BeCd$_2$S$_4$Zn (R3m, #160), uniaxial strain ∥ [11$\bar{2}$0]: -1.2%
functional: DFT (PBEsol)
remark: without LO-TO splitting
maximum zone-center phonon frequency (no LO-TO splitting): 603 cm^-1

Cd$_3$SSe$_4$Zn$_2$ (Imm2, #44), -0.75% (001) biaxial strain
functional: DFT (PBEsol)
remark: without LO-TO splitting
maximum zone-center phonon frequency (no LO-TO splitting): 287 cm^-1

Ca$_2$CoO$_7$Si$_2$ (P$\bar{4}$2$_1$m, #113)
functional: r2SCAN+U
remark: without LO-TO splitting
maximum zone-center phonon frequency (no LO-TO splitting): 1028 cm^-1

Cr$_3$FeMn$_2$O$_8$ (R$\bar{3}$m, #166)
functional: r2SCAN+U
remark: without LO-TO splitting
maximum zone-center phonon frequency (no LO-TO splitting): 665 cm^-1

C$_2$CsCu (P4/mmm, #123)
functional: hybrid DFT (HSE06)
remark: without LO-TO splitting
maximum zone-center phonon frequency (no LO-TO splitting): 2030 cm^-1
experimental value: C2CsCu (P42/mmc): highest zone-centre phonon = 1945 cm⁻¹ (powder, Raman)

Al$_2$As$_3$B$_2$P (Cm, #8)
functional: PET-OMat-S (machine-learned potential)
remark: without LO-TO splitting
maximum zone-center phonon frequency (no LO-TO splitting): 629 cm^-1

In$_2$Se$_2$Te$_2$Zn (P1, #1)
functional: r2SCAN+rVV10
remark: without LO-TO splitting
maximum zone-center phonon frequency (no LO-TO splitting): 207 cm^-1

AgPt$_2$Ti (I4/mmm, #139)
functional: hybrid DFT (HSE06)
remark: without LO-TO splitting
maximum zone-center phonon frequency (no LO-TO splitting): 229 cm^-1

S$_4$SiSr$_2$ (P2$_1$/m, #11)
functional: DFT (r2SCAN)
remark: has imaginary modes; without LO-TO splitting
maximum zone-center phonon frequency (no LO-TO splitting): 544 cm^-1

Ag$_2$BaSrZn$_2$ (P$\bar{3}$m1, #164)
functional: hybrid DFT (HSE06)
remark: without LO-TO splitting
maximum zone-center phonon frequency (no LO-TO splitting): 127 cm^-1

Au2MgSiTe4 (I-4)
functional: DFT (PBEsol)
remark: without LO-TO splitting
maximum zone-center phonon frequency (no LO-TO splitting): 325 cm^-1

BCl$_2$F (Cmcm, #63), at a pressure of 3 GPa
functional: HSE06+D3
remark: without LO-TO splitting
maximum zone-center phonon frequency (no LO-TO splitting): 1276 cm^-1

LaRh2PtB (P4/mmm), on the lattice of YRh2PtB
functional: PET-OMat-S (machine-learned potential)
remark: without LO-TO splitting
maximum zone-center phonon frequency (no LO-TO splitting): 587 cm^-1

CsGaHSb (P3m1, #156)
functional: DFT (PBEsol)
remark: without LO-TO splitting
maximum zone-center phonon frequency (no LO-TO splitting): 1584 cm^-1

In4GaP2Sb3 (R3m)
functional: DFT (PBEsol)
remark: without LO-TO splitting
maximum zone-center phonon frequency (no LO-TO splitting): 306 cm^-1

Y2Si2O7 (Fd-3m)
functional: DFT (PBEsol)
remark: without LO-TO splitting
maximum zone-center phonon frequency (no LO-TO splitting): 757 cm^-1

NiAs-type IrSn (P6$_3$/mmc, #194), at a pressure of 3 GPa
functional: hybrid DFT (HSE06)
remark: without LO-TO splitting
maximum zone-center phonon frequency (no LO-TO splitting): 182 cm^-1

1T-platinum ditelluride, +2.25% [1$\bar{1}$00]/[11$\bar{2}$0] shear strain
functional: DFT (r2SCAN)
remark: without LO-TO splitting
maximum zone-center phonon frequency (no LO-TO splitting): 171 cm^-1

CuF$_6$Mg$_2$ (P4$_2$/mnm, #136)
functional: DFT (r2SCAN)
remark: without LO-TO splitting
maximum zone-center phonon frequency (no LO-TO splitting): 560 cm^-1

InRu$_2$Y$_3$ (P4/mmm, #123), biaxially strained by +2% in the (110) plane, cell otherwise fixed
functional: SevenNet-l3i5 (machine-learned potential)
remark: without LO-TO splitting
maximum zone-center phonon frequency (no LO-TO splitting): 176 cm^-1

IrLiMgSn (F$\bar{4}$3m, #216)
functional: HISS
remark: without LO-TO splitting
maximum zone-center phonon frequency (no LO-TO splitting): 377 cm^-1

AsSc$_4$Te$_3$ (Cmmm, #65)
functional: DFT (r2SCAN)
remark: without LO-TO splitting
maximum zone-center phonon frequency (no LO-TO splitting): 248 cm^-1

CoO$_3$Zn (C2/c, #15)
functional: r2SCAN+U
remark: without LO-TO splitting
maximum zone-center phonon frequency (no LO-TO splitting): 723 cm^-1

AgAuTe$_4$ (P2/c, #13)
functional: RPBE
remark: without LO-TO splitting
maximum zone-center phonon frequency (no LO-TO splitting): 160 cm^-1
experimental value: highest zone-centre phonon = 158 cm⁻¹ (300 K, polarized Raman)

P (phosphorus) (R$\bar{3}$m, #166), at a pressure of 4 GPa
functional: r2SCAN+D3(BJ)
remark: without LO-TO splitting
maximum zone-center phonon frequency (no LO-TO splitting): 614 cm^-1
experimental value: P (orthorhombic A17 black phosphorus, Cmce) at ambient pressure: highest zone-centre phonon = 467 cm⁻¹ (Raman)

B$_3$N$_2$P (Imm2, #44), +3.6% (100) biaxial strain
functional: DFT (r2SCAN)
remark: without LO-TO splitting
maximum zone-center phonon frequency (no LO-TO splitting): 931 cm^-1

C$_4$Mg$_2$Na$_6$O$_{16}$S (Fd$\bar{3}$, #203)
functional: DFT (r2SCAN)
remark: without LO-TO splitting
maximum zone-center phonon frequency (no LO-TO splitting): 1558 cm^-1

VOF (vanadium(III) oxyfluoride) (P2$_1$, #4)
functional: r2SCAN+U
remark: without LO-TO splitting
maximum zone-center phonon frequency (no LO-TO splitting): 712 cm^-1

GeO$_6$SbSc (P4$_2$nm, #102)
functional: DFT (r2SCAN)
remark: without LO-TO splitting
maximum zone-center phonon frequency (no LO-TO splitting): 799 cm^-1

IrOY$_3$ (R$\bar{3}$c, #167)
functional: SevenNet-0 (machine-learned potential)
remark: without LO-TO splitting
maximum zone-center phonon frequency (no LO-TO splitting): 283 cm^-1

CaMg$_2$N$_2$ (calcium magnesium nitride) (P$\bar{3}$m1, #164)
functional: DFT (r2SCAN)
remark: without LO-TO splitting
maximum zone-center phonon frequency (no LO-TO splitting): 517 cm^-1

Al$_6$Co$_8$InZn (Fmmm, #69)
functional: MACE-MPA-0 (machine-learned potential)
remark: without LO-TO splitting
maximum zone-center phonon frequency (no LO-TO splitting): 358 cm^-1